First-principles data

According to N12, cubic AlN (space group Fm-3m, No. 225) (-0.5% biaxial strain parallel to (111)) has a volume of 7.9 Å³ per atom. In the lab, unstrained AlN (P63mc) shows a volume of 10.43 Å³/atom (diffraction).

According to DFT (r2SCAN), rhombohedral Zr6MoCl12 (space group R-3, No. 148) has a volume of 25.9 Å³ per atom.

At the DFT (r2SCAN) level, trigonal LiTiV2S4 (space group P-3m1, No. 164) shows a volume of 15.8 Å³ per atom.

According to DFT (r2SCAN), rhombohedral AgCrS2 (space group R3m, No. 160) has a volume of 18.3 Å³ per atom. Measurements on AgCrS2 (R3m) find a volume of 18.11 Å³/atom (diffraction).

According to MACE-MPA-0 (machine-learned potential), hexagonal FeB2 (space group P6/mmm, No. 191) has a volume of 7.1 Å³ per atom. Measurements on it find a volume of 8.12 Å³/atom (diffraction).

At the MACE-MPA-0 (machine-learned potential) level, cubic Ca2YAuO6 (space group Fm-3m, No. 225) shows a volume of 14.1 Å³ per atom.

At the DFT-PBEsol level, orthorhombic Ba2MgBi2 (space group Cmc2_1, No. 36) (under uniaxial strain of -1.6% in the [010] direction) shows a volume of 38.7 Å³ per atom.

At the DFT-PBEsol level, rhombohedral CdRhH6 (space group R-3, No. 148) shows a volume of 8.0 Å³ per atom.